Simulation summary

Formula	Space group	System	measured	Method	Remark	Result
orthorhombic GeS(001)/monoclinic LiTa₃O₈(110) stack	-	-	-	r²SCAN+rVV10 with HSE06 band edges	-	valence offset (film less substrate) 3.24 eV; conduction offset (film less substrate) 0.02 eV
Ba(OCN)I	Pnma, #62	-	-	r2SCAN meta-GGA	-	rms displacement along one axis at 0 K (Ba) 0.042 Å; rms displacement along one axis at 0 K (C) 0.066 Å; rms displacement along one axis at 0 K (O) 0.075 Å; rms displacement along one axis at 0 K (N) 0.074 Å; rms displacement along one axis at 0 K (I) 0.047 Å
Sb	I-43m	-	Sb (R-3m): volume 30.20 Å³/atom (diffraction)	r²SCAN+rVV10	-	volume 41 Å³/atom
La₄GeTe₃	I4/mmm, #139	-	-	r²SCAN+rVV10	-	volume 33 Å³/atom
Sr₂Pb₂YCu₃O₈	Pmna, #53	-	-	r²SCAN+U	-	field gradient Vzz (Sr) 0.79 ×10²¹ V/m²; field gradient's asymmetry (Sr) 0.05; quadrupole coupling size (Sr) 5.81 MHz; highest NQR line (Sr) 0.967 MHz; field gradient Vzz (Pb) -53.1 ×10²¹ V/m²; field gradient's asymmetry (Pb) 0.73
KLiRhF₆	P312, #149	-	-	r2SCAN meta-GGA	-	computed band gap 0.4 eV
MgZnSnO₄	Imma, #74	-	-	r²SCAN+U, scaled to measurement	-	energy of Mn²⁺'s emission from r2SCAN+U 2.56 eV
Sn₃SSeTe	P3m1, #156	-	-	PET-OMat-S (machine-learned potential)	-	volume 29 Å³/atom
Ag2AuZn4	Cmmm	-	-	r2SCAN meta-GGA	-	mean Bader charge (Ag) -0.30 e; mean Bader charge (Au) -0.85 e; mean Bader charge (Zn) 0.36 e
defect chalcopyrite HgAl₂Se₄	I-4, #82	point defect N_Se	-	r²SCAN with HSE06 band edges	further charges may be stable	unpaired electrons (charge 0) 1; unpaired electrons (charge -1) 0.00
(0001)-oriented SmAuGe surface	P6₃mc, #186	terminated by Au over Ge	-	r2SCAN meta-GGA	-	work function 5.0 eV
diamond cubic Si	Fd-3m, #227	-	band gap 1.12 eV (cubic, 298 K)	vdW-DF-cx	-	computed band gap 0.6 eV